| formula | space group | case | functional | result | measured |
|---|---|---|---|---|---|
| MnAuO3 | P21/m | - | hybrid DFT (HSE06) | maximum absolute local magnetic moment on Mn (atomic-sphere integration) 3.29 Bohr magnetons | - |
| tetragonal strontium silver aluminum germanide (Sr2AgAl3Ge4) | P-4m2 | - | DFT (r2SCAN) | per-atom electron population of the occupied Ge(4p) states 3.3; centre of gravity of the occupied Ge 4p states with respect to the Fermi energy -3.22 eV | - |
| monoclinic lithium niobium oxide (Li2Nb3O3) | P2/m | - | DFT (r2SCAN) | magnetic moment per atom 0.00 μB/atom | - |
| orthorhombic germanium selenide (GeSe) | Cmcm | on the lattice of GeTe | r2SCAN+SOC | N(E) within ~0.2 eV of EF 0.101 states/eV per atom | - |
| orthorhombic LaMg6Zn6 intermetallic | Immm | - | DFT (r2SCAN) | a-axis resistivity at 300 K 8.0 μΩ cm; ρb(300 K) 15 μΩ cm; electrical resistivity along the c axis at 300 K 20 μΩ cm | - |
| hexagonal scandium monotelluride (ScTe) | P6_3/mmc | - | DFT (r2SCAN) | volume per atom 25.4 A^3/atom | volume 24.71 Å³/atom (293 K, diffraction) |
| orthorhombic rubidium permanganate (RbMnO4) | Pnma | - | hybrid DFT (HSE06) | computed electronic band gap 3.35 eV | - |
| NiAsF | P2/m | - | DFT (r2SCAN) | ΔEf -1.05 eV per atom | - |
| monoclinic B2 O6 Pu1 | C2 | - | hybrid DFT (HSE06) | computed electronic band gap 3.35 eV | - |
| monoclinic rubidium actinium thorium telluride (Rb3AcTh2Te6) | C2/m | - | r2SCAN+rVV10 | per-atom electron population of the occupied Rb(4p) states 6.0; centre of gravity of the occupied Rb 4p states with respect to the Fermi energy -12.86 eV; per-atom electron population of the occupied Ac(6d) states 2.1; per-atom electron population of the occupied Ac(5f) states 0.4; centre of gravity of the occupied Ac 5f states with respect to the Fermi energy -4.15 eV; per-atom electron population of the occupied Th(6d) states 2.6 | - |
| Tl3Sc2VS6 | C2/m | - | DFT (r2SCAN) | m(V) 1.77 Bohr magnetons | - |
| Y4S4TeSe | C2/m | - | PET-OMat-S (machine-learned potential) | bulk elastic modulus 46 GPa | - |